Compound; Space group; Case; Method; Remark; Result; experimental value
HfTi4Ru; C2/m; -; r2SCAN meta-GGA; -; "CIE L* 80; CIELAB a* -2; CIE 1976 b* coordinate 1; chroma (C*ab) 2"; -
WO3; Pbcn; -3% biaxial strain in the (001) plane; r²SCAN+rVV10+SOC; -; calculated smallest valence-to-conduction band gap at the same k-point 2.130 eV; unstrained WO3 (P21/c): smallest direct gap = 3.5 eV (direct optical gap, photoelectrochemical)
lanthanum nickel antimonide La12Ni6Sb; Im-3, No. 204; -; r2SCAN meta-GGA; -; "5s orbital population per Sb atom (occupied states) 1.6; antimony 5s band centre (filled states only, Fermi level at zero) -9.41 eV; 5p orbital population per Sb atom (occupied states) 3.8; antimony 5p band centre (filled states only, Fermi level at zero) -2.69 eV"; -
potassium sodium iron chloride K3NaFeCl6; C2/m, No. 12; -; HSE06 hybrid DFT; -; calculated bandgap energy 3.88 eV; -
BaAg2SiSe4; I222, No. 23; -; DFT (PBEsol); -; formation enthalpy -0.77 eV per atom; -
TiRuRhIn; F-43m; -; r2SCAN meta-GGA; doubtful; "electron-phonon coupling parameter 0.044; electron mean free path at 300 K 54.37 nm"; -
layered perovskite LiLaTiO4; -; -; HSE06 hybrid DFT; -; calculated bandgap energy 4.03 eV; -
aluminum tantalate (AlTaO4); C2/m, No. 12; Al vacancy defect; HSE06 hybrid DFT; further charges may be stable; "(+1/-1) thermodynamic transition level above the valence band edge 1.67 eV; (+1/-1) thermodynamic transition level below the conduction band edge 4.07 eV; (-1/-3) thermodynamic transition level above the valence band edge 2.22 eV; (-1/-3) thermodynamic transition level below the conduction band edge 3.52 eV"; -
magnesium indium tin arsenide MgIn2SnAs4; I-42m, No. 121; +1.5% equibiaxial strain in (001); DFT (PBEsol); -; softest optical mode frequency at q = 0 (negative if unstable) 54.74 1/cm; -
wurtzite cadmium telluride; -; -; r²SCAN+rVV10 shifted to the HSE06 gap; -; "long-wavelength index of refraction 2.65; ε_inf 7.03; n at 589 nm 2.95; long-wavelength birefringence 0.013; birefringence Δn at 589 nm 0.039; direct absorption onset at α = 1 μm⁻¹ 1.67 eV"; CdTe (F-43m): refractive index = 2.84 (single crystal, infrared), electronic permittivity = 7.1
WSi2O6; C2/c, No. 15; (100)-oriented surface, O-terminated, with W beneath, from the bulk band edges; HSE06 hybrid DFT; -; surface ionization energy 5.40 eV; -
intermetallic MgPd2Zn; P4/mmm, No. 123; -; r2SCAN meta-GGA; -; "imaginary dielectric function ε2 (interband only) at 0.5 eV 24; imaginary dielectric function ε2 (interband only) at 0.75 eV 21; imaginary dielectric function ε2 (interband only) at 1 eV 19; imaginary dielectric function ε2 (interband only) at 1.25 eV 14; imaginary dielectric function ε2 (interband only) at 1.5 eV 12; imaginary dielectric function ε2 (interband only) at 2 eV 10"; -